Simulation summary

NaC2O3N2H3 (P21/m)
functional: r²SCAN
elastic constant (C11): 58.6 GPa
elastic constant (C12): 9.5 GPa
elastic constant (C13): 36.1 GPa
elastic constant (C22): 31.6 GPa
elastic constant (C23): 12.4 GPa
elastic constant (C33): 155 GPa

YRhPtSi2 (P4/nmm)
functional: r²SCAN
elastic constant (C11): 266 GPa
elastic constant (C12): 110 GPa
elastic constant (C13): 134 GPa
elastic constant (C33): 252 GPa
elastic constant (C44): 78.8 GPa
elastic constant (C66): 86.2 GPa

VW3Se7Te (P3m1)
functional: HSE06+D3(BJ)
volume: 19.4 Å³ per atom

CdBeTe2 (I-42d), In(Cd)
functional: r2SCAN+rVV10 with HSE06 band edges
unpaired electrons (charge +1): 0.00
unpaired electrons (charge 0): 1
unpaired electrons (charge -1): 0.00

Na3Mn2BiO6 (C2)
functional: HSE06
calculated band gap: 2.32 eV

CuAu2PS4 (P1)
functional: r²SCAN
mean phonon frequency (Cu): 103 cm-1
mean phonon frequency (Au): 71 cm-1
mean phonon frequency (P): 370 cm-1
mean phonon frequency (S): 267 cm-1

As2Te2S (R-3m)
functional: HSE06 + spin-orbit coupling
undoped conductivity over relaxation time (600 K): 0.0031 ×10¹⁸ per Ω m s
undoped conductivity over relaxation time (900 K): 0.082 ×10¹⁸ per Ω m s

UBi (R-3m)
functional: r2SCAN+rVV10
shear modulus: 30.0 GPa
Young's modulus: 76.6 GPa
Poisson ratio: 0.28
density: 11.2 g/cm³
hydrostatic bulk modulus: 56.1 GPa
universal anisotropy index: 3.3
measured: UBi (sodium chloride structure, Fm-3m): density 11.52 g/cm³

Ca4MgSi2N6 (Fddd), V(N), site 16f at 0.12 0.49 0.12
functional: r2SCAN with HSE06 band edges
transition level above valence band (0/-1): 3.44 eV
transition level below conduction band (0/-1): 0.21 eV

NiAs-type MnTe
functional: r²SCAN
density: 6.19 g/cm³
energy above competing phases: 48 meV/atom
cohesive energy: 3.31 eV/atom
measured: density 6 g/cm³ (hexagonal, 298 K), cohesive energy 585 kJ/mol (heats of formation)

non-crystalline As26Se74
functional: r2SCAN+rVV10
remark: a learned potential made the glass; its conductivities tend to be high
Cahill-Pohl minimum thermal conductivity at 300 K: 0.24 W/(m K)
Cahill-Pohl minimum thermal conductivity at high temperature: 0.25 W/(m K)
longitudinal speed of sound: 2.06 km/s
transverse speed of sound: 1.08 km/s

KSbO3/NaTaO3 heterojunction on a (001) SrTiO3 substrate
functional: a dielectric-dependent hybrid + spin-orbit coupling
hole barrier from the first layer into the second: -0.138 eV
calculated first layer's gap: 1.436 eV
calculated second layer's gap: 4.452 eV

Ti3Sn (Pm-3m), In(Sn), 1 in 8
functional: r2SCAN+SOC
density of states within about 0.4 eV of the Fermi level: 1.342 states/eV per atom

Cd5S3Se2 (I-4m2), -2% uniaxial strain along [001]
functional: SevenNet-l3i5 (machine-learned potential)
lowest optical phonon at the zone centre (negative if imaginary): 35.83 cm⁻¹

RhPt6Sb (P4/mmm)
functional: r²SCAN
mean Bader basin volume (Rh): 13.7 Å³
mean Bader basin volume (Pt): 16.3 Å³
mean Bader basin volume (Sb): 14.9 Å³

lithium niobate-type MgGeO3
functional: HSE06 with spin-orbit coupling
calculated band gap: 4.64 eV
measured: MgGeO3 (Pbca): optical gap 5.68 eV (polycrystal, 295 K, diffuse reflectance)